With r2SCAN, we obtain for Ca2 Hf1 S4 (Cmmm) a cohesive energy with spin-orbit coupling of 5.31 eV/atom.

With r2SCAN, we obtain for Ag1 Ga7 La2 (P-4m2) a states at the Fermi level per eV per atom of its element (La 5d) of 0.27, a states at the Fermi level per eV per atom of its element (La 4f) of 0.087, a states at the Fermi level per eV per atom of its element (Ag 4d) of 0.028, a states at the Fermi level per eV per atom of its element (Ga 4s) of 0.023 and a states at the Fermi level per eV per atom of its element (Ga 4p) of 0.11.

With r2SCAN, we obtain for O4 Sb1 Ta1 (Pnna) a volume of 13.7 Å³/atom. In experiments on it, the volume is 13.37 Å³/atom (diffraction).

Calculations on trigonal Nd2O2S(0001) grown on t-HfO2(100) with r2SCAN+rVV10 yield a work of separation of 2.31 J/m², a shortest distance across of 2.04 Å and an interface dipole of -0.60 eV.

With HSE06, we obtain for ordered In0.125Ga0.875N (Cm) an assured density-of-states mass of the holes in HSE06 of 2.03 mₑ.

With r2SCAN shifted to the HSE06 gap, we obtain for Br1 Na1 O2 Te1 (P21/m) an onset of direct absorption at 1 per μm of 3.82 eV, a computed onset above band gap of 0.51 eV, an onset of direct absorption at 10 per μm of 3.88 eV, a direct absorption at 589 nm of 0.00 per μm and an efficiency of an ideal solar cell 0.5 μm thick by direct absorption of 0.2 %.

Calculations on Mg1 O4 Pt1 Zn1 (Imma) (calculated at 300 K) with r2SCAN yield a frequency below which heat is carried in 100 nm grains (50%) of 95 cm-1 and a frequency below which heat is carried in 100 nm grains (90%) of 246 cm-1.

Calculations on Fe2 Zn1 (I41/amd) with r2SCAN yield a resistivity times mean free path along worst axis of 15.7 ×10⁻¹⁶ Ω m² and a spin polarisation of current of 62 %.

Calculations on RhPt7 (Fm-3m) with r2SCAN yield an interband ε2 (0.5 eV) of 112, an interband ε2 (0.75 eV) of 69, an interband ε2 (1 eV) of 50, an interband ε2 (1.25 eV) of 40, an interband ε2 (1.5 eV) of 33 and an interband ε2 (2 eV) of 23.

With r2SCAN+U, we obtain for TlCoOsO6 (P312) a site moments (Os) of 0.46 μB and a site moments (O) of 0.04 μB.

With r2SCAN, we obtain for O6 Te1 Y2 (P212121) (remark: without LO-TO splitting) a highest zone-center phonon frequency of 759 cm-1.

With r2SCAN+SOC, we obtain for Ir3 V2 (Immm) (at p = 12 GPa) a volume of 13.3 Å³/atom.

With r2SCAN+rVV10, we obtain for amorphous Zn0.68Ge0.19In0.13Ox (remark: a learned potential made the glass) a density of 5.529 g/cm³, a Young's modulus of 89.604 GPa, a mean coordination of the cations of 4.393, a mean bond length of 1.975 Å and a formation energy of -1.637 eV/atom.

With HSE06, we obtain for Ho3 Na4 Se8 Y1 (R-3m) (remark: 4f levels left out) a computed band gap of 2.64 eV.

Calculations on Au2 Sn2 Zn3 (P63/mmc) with r2SCAN yield an interband ε2 (3 eV) of 13 and an interband ε2 (5 eV) of 3.2.

With LDA, we obtain for Al1 Ca1 Si1 (Imma) a density of states within about 0.2 eV of the Fermi level of 0.383 states/eV per atom.

Calculations on Zn2OS (I-42d) with r2SCAN + spin-orbit coupling yield a undoped Seebeck coefficient (a, 900 K) of -809 μV/K and a undoped Seebeck coefficient (c, 900 K) of -724 μV/K.

With r2SCAN, we obtain for CaRu4Sn6 (I-42m) an electrons per atom (filled shells, Ru 4d) of 7.6, a band centre from the Fermi level (filled shells, Ru 4d) of -1.92 eV, an electrons per atom (filled shells, Sn 5s) of 1.4, a band centre from the Fermi level (filled shells, Sn 5s) of -7.15 eV, an electrons per atom (filled shells, Sn 5p) of 2.5 and a band centre from the Fermi level (filled shells, Sn 5p) of -2.72 eV.

Calculations on In2ZnGeN4 (Pm) with HSE06 yield a computed smallest direct gap of 0.966 eV.

With r2SCAN+rVV10, we obtain for Au1 Ba1 Bi2 Pt1 (P21/m) a states at the Fermi level per eV per atom of its element (Ba 5d) of 0.24, a states at the Fermi level per eV per atom of its element (Pt 5d) of 0.23, a states at the Fermi level per eV per atom of its element (Au 5d) of 0.081, a states at the Fermi level per eV per atom of its element (Bi 6s) of 0.030 and a states at the Fermi level per eV per atom of its element (Bi 6p) of 0.38.

With r2SCAN, we obtain for norsethite barium magnesium carbonate (R-3c) an elastic constant (C11) of 190 GPa, an elastic constant (C12) of 72.4 GPa, an elastic constant (C13) of 48.3 GPa, an elastic constant (C33) of 74.5 GPa, an elastic constant (C44) of 13.8 GPa and an elastic constant (C14) of -7.2 GPa.

With LDA, we obtain for calomel (mercury monochloride) a formation energy of -0.66 eV/atom. Measurements on HgCl (I4/mmm) find a formation enthalpy of -264.9 kJ/mol for Hg2Cl2 (calomel, tetragonal, 298 K).

Calculations on Mn5 Nb4 W1 (P4/mmm) with r2SCAN yield an elastic constant (C11) of 463 GPa, an elastic constant (C12) of 138 GPa, an elastic constant (C13) of 140 GPa, an elastic constant (C33) of 455 GPa, an elastic constant (C44) of 85.2 GPa and an elastic constant (C66) of 85.5 GPa.

Calculations on Sc8In (I4/mmm) with r2SCAN yield a mean Bader charge (In) of -2.38 e.